Calculated properties

| Crystal | Space group | Case | Method | Result | experiment |
|---|---|---|---|---|---|
| tetragonal BiO6Th2Y2 | #139 | - | r2SCAN | cell volume per atom 17 A^3/atom | - |
| tetragonal CuRhZr4 | #97 | - | PBEsol | intrinsic resistivity at 300 K 102 micro-ohm cm | - |
| La2SbP | P4/mmm | - | PBEsol | density 5.912 g cm⁻³; mean nearest-neighbour distance 3.114 Å; mean nearest-neighbour (NN) distance of phosphorus for a coordination number of 6 3.115 Å; mean nearest-neighbour (NN) distance of antimony for a coordination number of 6 3.115 Å | - |
| orthorhombic CrF7Ge | #74 | - | r2SCAN+U+rVV10 | maximum local magnetic moment 2.40 Bohr magnetons; spontaneous magnetization 0.00 T; FM stabilisation energy against the most favourable competing order -2 meV per magnetic atom | - |
| tetragonal HfIrPt2 | #123 | - | r2SCAN | density 20.04 g cm⁻³; energy relative to competing phases 23 meV per atom; E_coh per atom 7.24 eV per atom; DOS at EF 0.64 per eV per atom | - |
| rhombohedral Ba2IP | #166 | - | PBE | density 4.38 g cm⁻³; energy relative to competing phases -83 meV per atom; E_coh per atom 3.62 eV per atom | density 4.48 g/cm³ (anti-α-NaFeO2 type) |
| cubic AlAuZn | #216 | - | r2SCAN | lowest plasma energy Ep over electric-field directions 8.78 eV; integrated solar absorptance A_sol of an optically flat surface 16 %; Q_LSP (−ε′/ε″) at 633 nm 4.23; reflectivity R(λ = 633 nm) 91 %; visible light transmittance of a film 10 nm thick 48 % | - |
| tetragonal H2MnRh | #123 | - | r2SCAN | density 7.52 g cm⁻³; energy relative to competing phases -11 meV per atom; E_coh per atom 3.56 eV per atom; DOS at EF 0.19 per eV per atom | - |
| trigonal Ag2MnSe2 | #164 | - | r2SCAN+rVV10 | density 6.95 g cm⁻³; energy relative to competing phases 75 meV per atom; E_coh per atom 3.41 eV per atom; DOS at EF 0.00 per eV per atom | - |
| half-Heusler CaLiP | - | - | an optimally tuned hybrid (PBE-based) | computed lowest direct band gap minus fundamental band gap from the optimally tuned hybrid 0.34 eV; optimally tuned short-range exact-exchange fraction 27.4 %; spread of the Wannier function used for tuning 3.00 Å² | - |
| GaAlN2 | P3m1 | - | PBEsol | elastic-constant Debye temperature TD 726.3 K | - |
| rhombohedral GaInSe2 | #160 | two-dimensional crystal, 2 layers | PBE+D3(BJ) | energy of cleavage 0.3 J/m^2 | - |
| cubic BaCoH6Na | #216 | - | r2SCAN | cell volume per atom 12 A^3/atom | - |
| monoclinic GaIn3Se4 | #11 | - | PBE+D3(BJ) | reciprocal of the direction-averaged inverse hole effective mass 0.131 m_e | - |
| monoclinic BiLi11O8 | #15 | - | HSE06 | computed band-gap energy 2.8 eV | - |
| monoclinic CoH3O3 | #4 | - | r2SCAN+U+rVV10 | cell volume per atom 7 A^3/atom | - |
| tetragonal O4PbSi | #141 | (100) face | r2SCAN+rVV10 | surface ionization potential (semilocal DFT) 8.22 eV; surface electron affinity χ from a semilocal functional 7.24 eV | - |
| hexagonal HI2La | #194 | - | r2SCAN+D4 | enthalpy of formation -1.5 eV per atom | - |
| orthorhombic H6LaNaRh | #47 | - | r2SCAN+rVV10 | density 4.69 g cm⁻³; energy relative to competing phases 33 meV per atom; E_coh per atom 3.31 eV per atom; DOS at EF 0.07 per eV per atom | - |
| CeCo2Ni3 | Cmmm | - | r2SCAN | maximum local magnetic moment 1.58 Bohr magnetons; spontaneous magnetization 0.46 T; abs((N_↑ − N_↓)/(N_↑ + N_↓)) at EF 65 % | - |
| tetragonal FeGaNi6 | #123 | - | r2SCAN | maximum local magnetic moment 3.19 Bohr magnetons; spontaneous magnetization 0.85 T; abs((N_↑ − N_↓)/(N_↑ + N_↓)) at EF 50 %; FM stabilisation energy against the most favourable competing order 37 meV per magnetic atom | - |
| B4H4S6 | P1 | - | r2SCAN+D4 | total magnetic moment per atom 0.0 μ_B/atom | - |
| rhombohedral CuITeZn | #160 | - | r2SCAN with spin-orbit coupling | r2SCAN valence-band split-off energy 0.467 eV; VBM spin splitting (r2SCAN) 1 meV; valence-band-edge Rashba constant calculated with r²SCAN 0.07 eV Å; r²SCAN VB-edge uniaxial spin fraction 50 %; conduction-band-edge spin splitting calculated with r²SCAN 0.000 meV | - |
| Bi2O3 | P-421c | - | HSE06 | computed band-gap energy 2.5 eV | optical gap 2.27 eV (from a Tauc plot for an indirect gap, at an unstated temperature, by diffuse reflectance, on a powder) |